Q: What does DFT-r2SCAN give for Ca3Sc2(SeO3)6 in R-3c?
A: The u_rms,∥c(O, 298 K) is 0.127 Å and the root-mean-square displacement of oxygen perpendicular to the c axis at 298 K is 0.101 Å.

Task: estimate the DFT-r2SCAN result for Ca2Pt4CuGa3 in P-4m2, No. 115.
Answer: real part of the relative permittivity at 633 nm -7.6 and imaginary part of the dielectric function at 633 nm 17

Experiment gives Kr (P63/mmc) a = 4 Å (film, 26 K). Experiment gives Kr (solid, Fm-3m) at ambient pressure a density of 3.07 g/cm³ (solidified gas).
Q: What does HSE06+D3 give for krypton in P63/mmc, No. 194 (at 1.5 GPa)?
A: The cell parameter a is 3.838 Å, the length of lattice vector c is 6.268 Å, the density ρ is 3.480 g/cc, the ⟨dNN⟩ is 3.838 Å, the shortest Kr–neighbor distance in the first coordination shell is 3.838 Å and the largest Kr–ligand distance in the first coordination shell is 3.838 Å.

Task: estimate the r²SCAN with spin–orbit coupling result for SrLaTa2O3N3 in P1.
Answer: intrinsic thermopower at 900 K with a scattering rate proportional to the density of states -655 μV/K